Simulation summary

| compound | symmetry | method | result | measured |
|---|---|---|---|---|
| K1 Pr1 S2 | R-3m | r²SCAN+rVV10 | shear modulus 28.2 GPa; Young's modulus 69.7 GPa; Poisson ratio 0.24; density 3.63 g/cm³; hydrostatic bulk modulus 43.6 GPa; universal anisotropy index 0.55 | - |
| Ba2ScAg3Sb4 | P-4m2 | r²SCAN+rVV10 | shear modulus 21.8 GPa; Young's modulus 57.8 GPa; Poisson ratio 0.32; density 6.77 g/cm³; hydrostatic bulk modulus 53.9 GPa; universal anisotropy index 0.30 | - |
| Cd2SiO4 (cadmium orthosilicate) | Pnma | DFT-r2SCAN | shear modulus 20 GPa; Young's modulus 54 GPa | - |
| Y3RhIn5 | P-62m | DFT-r2SCAN | shear modulus 47.2 GPa; Young's modulus 117 GPa; Poisson ratio 0.24; density 7.27 g/cm³; hydrostatic bulk modulus 76.7 GPa; universal anisotropy index 0.22 | - |
| Cd5 Li6 Sb4 Sn1 | P1 | r²SCAN+rVV10 | shear modulus 26 GPa; Young's modulus 65 GPa | - |
| Al2 Sc1 Zr9 | P4/mmm | DFT-r2SCAN | shear modulus 47.3 GPa; Young's modulus 122 GPa; Poisson ratio 0.28; density 5.83 g/cm³; hydrostatic bulk modulus 93.6 GPa; universal anisotropy index 0.57 | - |
| C1 N4 Ti5 | R-3m | DFT-r2SCAN | shear modulus 205 GPa; Young's modulus 498 GPa; Poisson ratio 0.21; density 5.31 g/cm³; hydrostatic bulk modulus 290 GPa; universal anisotropy index 0.05 | C1 N4 Ti5 (alloy, Fm-3m): Young's modulus = 451 GPa (298 K, sound velocity), Poisson's ratio = 0.212 (298 K, sound velocity) |
| Si2 V5 W1 | P-4m2 | DFT-r2SCAN | shear modulus 108 GPa; Young's modulus 279 GPa | - |
| C1 Ga1 Ta1 V1 | P-3m1 | DFT-r2SCAN | shear modulus 115 GPa; Young's modulus 289 GPa; Poisson ratio 0.25; density 9.97 g/cm³; hydrostatic bulk modulus 194 GPa; universal anisotropy index 0.47 | - |
| SmTaO4 | C2/c | DFT-r2SCAN | shear modulus 72 GPa; Young's modulus 188 GPa | - |
| Ba3 Cl2 O5 Tm2 | I4/mmm | DFT-r2SCAN | shear modulus 38.1 GPa; Young's modulus 97.5 GPa; Poisson ratio 0.28; density 6.34 g/cm³; hydrostatic bulk modulus 70.6 GPa; universal anisotropy index 0.78 | - |
| Ge1 Hf1 Pt1 | Pnma | r²SCAN+D4 | shear modulus 89 GPa; Young's modulus 232 GPa | - |
| Ga2 O5 Zn2 | Cmcm | DFT-r2SCAN | shear modulus 32 GPa; Young's modulus 83 GPa | - |
| Cd1 In1 S1 Sb1 | R3m | r²SCAN+rVV10 | shear modulus 19.2 GPa; Young's modulus 51.0 GPa; Poisson ratio 0.33; density 5.28 g/cm³; hydrostatic bulk modulus 50.1 GPa; universal anisotropy index 1.1 | - |
| N2 O3 Zr3 | Cm | DFT-r2SCAN | shear modulus 72.6 GPa; Young's modulus 193 GPa; Poisson ratio 0.33; density 5.06 g/cm³; hydrostatic bulk modulus 184 GPa; universal anisotropy index 0.97 | - |
| Ag1 Be2 In1 Te4 | I-4 | r²SCAN+rVV10 | shear modulus 25 GPa; Young's modulus 64 GPa | - |
| In1 Ni2 Sc6 | Immm | DFT-r2SCAN | shear modulus 32.3 GPa; Young's modulus 84.9 GPa; Poisson ratio 0.32; density 4.52 g/cm³; hydrostatic bulk modulus 76.5 GPa; universal anisotropy index 0.28 | - |
| CaIr2Si | I41/amd | DFT-r2SCAN | shear modulus 63.8 GPa; Young's modulus 169 GPa; Poisson ratio 0.32; density 10.4 g/cm³; hydrostatic bulk modulus 158 GPa; universal anisotropy index 0.19 | - |
| As2 Cu2 Ge1 Hf2 Si1 | P-4m2 | DFT-r2SCAN | shear modulus 77.9 GPa; Young's modulus 196 GPa; Poisson ratio 0.25; density 9.47 g/cm³; hydrostatic bulk modulus 132 GPa; universal anisotropy index 0.20 | - |
| Cu3 Pd1 Y2 | Pmm2 | DFT-r2SCAN | shear modulus 20.5 GPa; Young's modulus 57.3 GPa; Poisson ratio 0.40; density 7.03 g/cm³; hydrostatic bulk modulus 88.5 GPa; universal anisotropy index 0.96 | - |
| F1 In1 O3 Te1 | P21/m | DFT-r2SCAN | shear modulus 21 GPa; Young's modulus 57 GPa | - |
| Lu1 O6 Sr2 W1 | C2/m | r²SCAN+U | shear modulus 64.5 GPa; Young's modulus 170 GPa; Poisson ratio 0.32; density 7.65 g/cm³; hydrostatic bulk modulus 155 GPa; universal anisotropy index 0.80 | - |
| Li6 Mn2 N2 O1 S1 | P4mm | DFT-r2SCAN | shear modulus 45 GPa; Young's modulus 112 GPa | - |
| Ag1 Ba1 Sb1 Sr1 | F-43m | r²SCAN+rVV10 | shear modulus 21.5 GPa; Young's modulus 53.6 GPa; Poisson ratio 0.25; density 5.72 g/cm³; hydrostatic bulk modulus 35.4 GPa; universal anisotropy index 0.09 | - |
| As2 In1 Pd7 | I4/mmm | DFT-r2SCAN | shear modulus 41.6 GPa; Young's modulus 114 GPa; Poisson ratio 0.38; density 10.2 g/cm³; hydrostatic bulk modulus 154 GPa; universal anisotropy index 0.39 | - |
| CaMg11Pd | C2/m | DFT-r2SCAN | shear modulus 20.4 GPa; Young's modulus 52.7 GPa; Poisson ratio 0.29; density 2.32 g/cm³; hydrostatic bulk modulus 42.2 GPa; universal anisotropy index 0.73 | - |
| MgGa3 | Pm-3m | DFT-r2SCAN | shear modulus 16.7 GPa; Young's modulus 45.9 GPa; Poisson ratio 0.37; density 5.45 g/cm³; hydrostatic bulk modulus 58.4 GPa; universal anisotropy index 0.10 | - |
| Ba1 Hf4 O24 P6 | R-3 | DFT-r2SCAN | shear modulus 50.2 GPa; Young's modulus 119 GPa; Poisson ratio 0.19; density 4.58 g/cm³; hydrostatic bulk modulus 57.9 GPa; universal anisotropy index 1.1 | - |
| TmFe2O4 | C2/m | r²SCAN+U | shear modulus 63.6 GPa; Young's modulus 169 GPa; Poisson ratio 0.33; density 6.64 g/cm³; hydrostatic bulk modulus 167 GPa; universal anisotropy index 0.21 | - |
| Au2 Ni1 Zn1 | P4/mmm | DFT-r2SCAN | shear modulus 46.8 GPa; Young's modulus 128 GPa; Poisson ratio 0.37; density 14.7 g/cm³; hydrostatic bulk modulus 162 GPa; universal anisotropy index 1.1 | - |
| Cs24Cr7MoO28 | P1 | r²SCAN+U | shear modulus 14 GPa; Young's modulus 36 GPa | - |
| Ca2YMoO6 | C2/m | r²SCAN+U | shear modulus 67.9 GPa; Young's modulus 177 GPa; Poisson ratio 0.30; density 4.56 g/cm³; hydrostatic bulk modulus 149 GPa; universal anisotropy index 0.57 | - |